Calculated properties

r²SCAN shifted to the HSE06 gap with spin–orbit coupling predicts that Tl3BiSc2Se6 [C2/m] has a n(589 nm) at 9° from the a axis of 4.17, a refractive index n_b at 589 nm of 4.23 and a refractive index n for 589 nm light polarised almost normal to the a–b plane of 4.34.
r²SCAN+rVV10 shifted to the HSE06 gap gives AuSnF6 [P-1] a n (λ = 589 nm, E at 57° to b) of 1.57, a n(589 nm) at 27° from the a axis of 1.67 and a n(589 nm) at 13° from c of 1.69.
r²SCAN+rVV10 shifted to the HSE06 gap predicts that C9H18N2O4 [P21] has a refractive index n_b at 589 nm of 1.55, a n(589 nm) at 40° from c of 1.56 and a n(589 nm) at 34° from the a axis of 1.60.
r²SCAN+rVV10 shifted to the HSE06 gap predicts that RbCaCuCl4 [P21/m] has a refractive index n_b at 589 nm of 1.73, a n(589 nm) at 41° from c of 1.75 and a n(589 nm) at 20° from the a axis of 1.77.
r²SCAN shifted to the HSE06 gap gives KGd(BH4)4 [P21/c] a n(589 nm) at 19° from c of 1.63, a refractive index n_b at 589 nm of 1.63 and a n(589 nm) at 44° from the a axis of 1.66.
r²SCAN+rVV10 shifted to the HSE06 gap predicts that Rb2CdGeTe4 [I-42m] has a n_o(589 nm) of 2.92 and a n_c(589 nm) of 3.31.
r²SCAN shifted to the HSE06 gap with spin–orbit coupling gives PbSO3 [Pnma] a refractive index n along [100] at λ = 589 nm of 2.14, a refractive index n_b at 589 nm of 2.11 and a n_c(589 nm) of 2.15. As measured, PbSO3 (P21/m) has a refractive index of 2.052 (at 589 nm, immersion liquids).
r²SCAN+rVV10 shifted to the HSE06 gap predicts that KLi2LaSb2 [P-3m1] has a n_o(589 nm) of 5.44 and a n_c(589 nm) of 3.11.
r²SCAN+rVV10 shifted to the HSE06 gap predicts that C5H4NI [Fdd2] has a refractive index n along [100] at λ = 589 nm of 1.90, a refractive index n_b at 589 nm of 1.66 and a n_c(589 nm) of 2.22.
r²SCAN+rVV10 shifted to the HSE06 gap gives MgGa2Te4 [I-42m] a n_o(589 nm) of 3.21 and a n_c(589 nm) of 3.23.
r²SCAN shifted to the HSE06 gap gives SrGa4O7 [Pmn21] a refractive index n along [100] at λ = 589 nm of 1.77, a refractive index n_b at 589 nm of 1.75 and a n_c(589 nm) of 1.76.
r²SCAN shifted to the HSE06 gap predicts that Ca3BCNCl2 [Pnma] has a refractive index n along [100] at λ = 589 nm of 2.04, a refractive index n_b at 589 nm of 2.01 and a n_c(589 nm) of 2.25.
r²SCAN shifted to the HSE06 gap predicts that BiGaO3 [Cm] has a n(589 nm) at 14° from c of 2.19, a refractive index n_b at 589 nm of 2.33 and a n(589 nm) at 17° from the a axis of 2.34.
r²SCAN+rVV10 shifted to the HSE06 gap predicts that BaAu2F12 [P1] has a n(589 nm) at 24° from the a axis of 1.77, a n (λ = 589 nm, E at 32° to b) of 1.80 and a n(589 nm) at 20° from c of 1.80.
r²SCAN+rVV10 shifted to the HSE06 gap predicts that C8H6Cl2Cu2N4 [P21/c] has a n(589 nm) at 18° from c of 2.07, a refractive index n_b at 589 nm of 2.54 and a n(589 nm) at 43° from the a axis of 2.05.
r²SCAN+U shifted to the HSE06 gap gives LiNiAsO4 [Imma] a refractive index n along [100] at λ = 589 nm of 1.92, a refractive index n_b at 589 nm of 1.91 and a n_c(589 nm) of 1.92.